Calculated properties

Ag₂SeSiTe₂ (Cmc2₁) by PBEsol => E_form -0.07 eV/atom
Ga₀.₄₃₇₅Al₀.₅₆₂₅P–AlP heterointerface grown on AlP(110) by HSE06 + spin-orbit coupling => conduction band discontinuity ΔEc (positive if higher in AlP) -0.260 eV, valence band discontinuity ΔEv (positive if higher in Ga0.4375Al0.5625P) 0.277 eV, computed Eg(Al₀.₅₆₂₅Ga₀.₄₃₇₅P) 2.233 eV, computed Eg(AlP) 2.250 eV
Be4P2S (I-4m2) by r²SCAN => cell volume per atom 13.5 Å³/atom
As₂CuGa₃Te₂ (P4̄m2), temperature: 300 by Boltzmann equation in the hybrid HSE06 => average lattice thermal conductivity at room temperature from the Boltzmann transport equation (HSE06) 11.62 W m-1 K-1, κL along the lowest-κ direction at room temperature (HSE06, BTE) 7.25 W m-1 K-1, lattice thermal conductivity anisotropy ratio κ_max/κ_min at room temperature (BTE, HSE06) 1.90, average phonon linewidth-to-frequency ratio at room temperature from the Boltzmann transport equation with HSE06 0.70 %, off-diagonal fraction κOD/κL at room temperature from phonon Boltzmann transport at the HSE06 level 1.00 %
hexagonal Y₅Ge₃ (0001)/hexagonal Pt₂B (0001) by r2SCAN+rVV10 => work of interfacial separation 3.83 J m⁻², shortest film–substrate distance 2.55 angstrom, CPD -3.08 eV
BNaO₄Si (P6₃) by r²SCAN => nearest-neighbour bond length d(B–O) 1.46 angstrom, nearest-neighbour bond length d(Si–O) 1.62 angstrom, nearest-neighbour bond length d(Na–O) 2.24 angstrom
Ba3NAs (P63/mmc) by r2SCAN+SOC => hole conductivity effective mass (directional harmonic mean) 0.283 mₑ
LiLu₃Na₂S₆ (C2/m) by PBEsol => K0 52 GPa
Au₃Ba₆Sn (P2₁/m) by r²SCAN => per-atom electron population of the occupied Sn(5p) states 4.2, tin 5p band centre (filled states only, Fermi level at zero) -0.94 eV
Al₂GeO₄ (Ama2) by r²SCAN => powder SHG coefficient 1.35 pm/V, maximum second-order NLO coefficient d for co-polarized fundamental and SH waves 2.55 pm/V, Miller coefficient 0.143 pm/V
In₂Mg₂S₅ (P3̄m1) by r2SCAN+rVV10 => lattice thermal conductivity along the a axis at room temperature from the Boltzmann transport equation with r2SCAN 7.93 W m-1 K-1, κL along b at room temperature (r2SCAN, phonon BTE) 7.93 W m-1 K-1, lattice contribution to the c-axis thermal conductivity at room temperature from Boltzmann transport theory at the r2SCAN level 1.34 W m-1 K-1, phonon MFP at 50% of cumulative κL at room temperature from the Boltzmann transport equation with r2SCAN 35.0 nm, mean κ_lat at room temperature with no phonon–isotope scattering (r2SCAN phonon BTE) 5.79 W m-1 K-1, four-phonon scattering fraction for heat-carrying modes at room temperature from the Boltzmann transport equation with r2SCAN 12.0 %
AgAuZr₂ (P4mm), (110) slab, film 7.4 angstroms in thickness by BEEF-vdW (remark: doubtful: it includes the strain energy of another functional's geometry) => surface energy 1.51 J m⁻²
molybdenum diphosphide (C2/m) by HSE06 => computed energy band gap 0.00 eV; vs measured: MoP2 (orthorhombic Cmc21): band gap 0 eV (metallic, no gap)
MgCd2ZnSe4 (I-4), N on Se's site by r2SCAN+rVV10 with HSE06 band edges => (0/-) level relative to the valence band maximum 0.36 eV, (0/-) level's depth below the conduction band minimum 1.86 eV
AuZr₄ (I4/mmm) by MACE-MPA-0 (machine-learned potential) (remark: without LO-TO splitting) => ω_max(Γ) 177 cm-1
NbS₃TeZr (P3m1) by rVV10 (remark: without LO-TO splitting) => ω_max(Γ) 341 cm-1
In₂LiMgPd₂ (P3̄m1) by r²SCAN => lightness (L*) 77, a* 5, colour coordinate b* 2, CIELAB chroma C* 6
F₂In (C2/c), valence-band holes by HSE06 + spin-orbit coupling => Seebeck coefficient at room temperature and a carrier concentration of 1e+18 cm⁻³ 562 μV/K, Seebeck coefficient at room temperature and a carrier concentration of 1e+19 cm⁻³ 365 μV/K, Seebeck coefficient at room temperature and a carrier concentration of 1e+20 cm⁻³ 179 μV/K, Seebeck coefficient at room temperature and a carrier concentration of 1e+21 cm⁻³ 37 μV/K
FeRuSi₂Y (I4̄m2) by r²SCAN (remark: metallic, and in good metals electrons carry most of the heat) => ratio of bulk to shear moduli (K/G) 2.02, longitudinal wave speed cL 6.25 km/s, speed of sound (transverse waves) 3.41 km/s, mean sound speed 3.80 km/s, TD 450 K, κph,min 1.1 W m-1 K-1
C₁₈H₁₀F₁₂I₂N₂ (P1̄) by r2SCAN+rVV10 => density-of-states mass of conduction electrons 6.3 mₑ, 300 K effective density of conduction-band states NC 4e+20 cm⁻³, E_CB2 − E_CB1 1.15 eV, mh* 22 mₑ, hole density-of-states effective mass 12 mₑ, effective valence band density of states (300 K) 1.1e+21 cm⁻³
Hf₂S₆Te (C2/m) by r2SCAN+rVV10 => exfoliation energy 16.0 meV/Å², E_exf 63 meV per atom, exfoliation energy relative to a lower-energy bulk stacking 17.3 meV/Å²
tungsten trioxide (P2₁/c), applied [001]–[010] shear of +1.2% by PBEsol => lowest zone-center optical phonon frequency (negative if imaginary) 40.93 cm-1
As₂BaO₈Zn₂ (P2₁/c) by HSE06 => computed Eg^dir 4.95 eV
CGe₇ (Imm2), neutral C on the Ge site (site 2 of 7), 32-site supercell by r²SCAN => computed energy of the lowest unoccupied state relative to the highest occupied state 0.000 eV
CeCl₈Li₂Mn (P2/m) by r2SCAN+U+rVV10 => electric field gradient Vzz at Li 0.055 ×10²¹ V/m², asymmetry parameter η of the Li EFG tensor 0.48, Li quadrupolar coupling constant CQ (absolute value) 0.053 MHz, highest ν_NQR(Li) 0.028 MHz, electric field gradient Vzz at Mn -6.15 ×10²¹ V/m², asymmetry parameter η of the Mn EFG tensor 0.20
Au₂Ca₃Sn₄ (C2/m) by r²SCAN => bare intraband plasma frequency ħω_p 3.66 eV, smallest principal Drude plasma energy ħω_p 2.93 eV, energy of the lowest plasmon mode 12.45 eV, plasmonic quality factor −ε1/ε2 at 633 nm 0.04, solar absorptance αs (opaque) 41 %, luminous transmittance T_lum for a 10 nm thin film 19 %
TiV2 (I4/mmm) by r²SCAN => Ti 3d PDOS at EF (states/eV/Ti atom) 0.91, V 3d PDOS at EF (states/eV/V atom) 0.82
ZrRhBi (F-43m), electrons by HSE06 + spin-orbit coupling => Seebeck coefficient at 900 K and a carrier concentration of 1e+18 cm⁻³ -749 μV/K, Seebeck coefficient at 900 K and a carrier concentration of 1e+19 cm⁻³ -588 μV/K, Seebeck coefficient at 900 K and a carrier concentration of 1e+20 cm⁻³ -390 μV/K, Seebeck coefficient at 900 K and a carrier concentration of 1e+21 cm⁻³ -196 μV/K
Zr5Sn3O16 (P1) by LDA (remark: doubtful: it includes the strain energy of another functional's geometry) => E_form -3.14 eV/atom
MnO₈Ta₂Zn₂ (C2/c), (010) slab, 4 O termination above 2 O, from the bulk band edges by HSE06 => surface ionization energy 6.53 eV
Hf₂Ni₇ (C2/m) by r²SCAN (remark: metallic, and in good metals electrons carry most of the heat) => ratio of bulk to shear moduli (K/G) 2.43, longitudinal wave speed cL 5.31 km/s, speed of sound (transverse waves) 2.74 km/s, mean sound speed 3.07 km/s, TD 394 K, κph,min 1.1 W m-1 K-1
AsAuPd₆ (C2/m) by r²SCAN => intraband plasma frequency 4.56 eV, rms Fermi velocity ⟨v_F²⟩^(1/2) 4.77 ×10⁵ m/s, ρλ 12.4 ×10⁻¹⁶ Ω m², minimum unscreened plasma frequency 4.22 eV, maximum plasma frequency 4.80 eV, ρλ product along the best axis 11.0 ×10⁻¹⁶ Ω m²